crystal & space group & case & functional & remark & volume per atom [Å³/atom] & expt. \\
\hline
Ga$_6$NbTi & #123 & - & DFT (PBEsol) & - & 15.3 & - \\
YCuO3 & Pnma & - & r2SCAN+U & - & 10.8 & - \\
TiAuZnGa & Pmmm & - & PET-OMAD-S (machine-learned potential) & - & 15.4 & - \\
Cl$_3$K$_2$N$_3$O$_5$Ru & #11 & - & r2SCAN meta-GGA & - & 19.0 & Cl3K2N3O5Ru (P-1): volume = 18.68 Å³/atom (diffraction) \\
Al$_3$Mn & #187 & - & r2SCAN meta-GGA & - & 14.9 & - \\
As$_2$AuBaNb & #119 & - & AM05 & - & 23.2 & - \\
As$_2$Mg$_2$PSbSi$_2$ & #5 & -1.5% biaxial strain in the (001) plane & DFT (PBEsol) & - & 23.6 & - \\
O$_6$Rh$_2$Sr & #162 & - & SevenNet-0 (machine-learned potential) & - & 14.3 & - \\
GaIrRuSi & #216 & - & r2SCAN meta-GGA & - & 13.1 & - \\
Ag$_8$F$_{28}$NiSc$_4$Zn$_3$ & #2 & - & r2SCAN meta-GGA & - & 13.8 & - \\
Cd2NiPaO6 & C2/m & - & r2SCAN+U & - & 12.6 & - \\
L12 Ni3Fe & Pm-3m & - & DFT (PBEsol) & - & 10.6 & volume = 11.14 Å³/atom (diffraction) \\
GePtSn & #216 & - & MS0 & - & 20.0 & - \\
Ta3WCo2 & Fmm2 & -0.75% biaxial strain in the (001) plane & DFT (PBEsol) & - & 14.6 & - \\
Ag$_2$AsBaCaP & #12 & - & DFT (PBEsol) & - & 23.2 & - \\
BCaPd$_3$ & #99 & - & HSE06 hybrid DFT & - & 15.6 & - \\
SrCu2O4 & Pmna & - & DFT (PBEsol) & - & 13.5 & - \\
Ag2GeS3 & Cmc21 & - & vdW-DF2 & - & 25.4 & volume = 22.06 Å³/atom (diffraction) \\
HgMg$_6$Se$_3$Te$_4$ & #160 & - & AM05 & - & 30.9 & - \\
InAlCl6 & C2 & +1% biaxial strain in the (001) plane & HSE06+D3 & - & 25.8 & - \\
CaO$_3$Zn$_2$ & #71 & - & HSE06 hybrid DFT & - & 11.6 & - \\
OS$_3$Sc$_2$Sr & #36 & +1.5% biaxial strain in the (001) plane & PET-OMat-S+D3(BJ) (machine-learned potential) & - & 19.3 & - \\
Ge$_4$HfNi$_2$V & #99 & - & HSE06 hybrid DFT & doubtful & 15.0 & - \\
Ga$_2$Sn & #227 & - & r2SCAN meta-GGA & - & 21.1 & - \\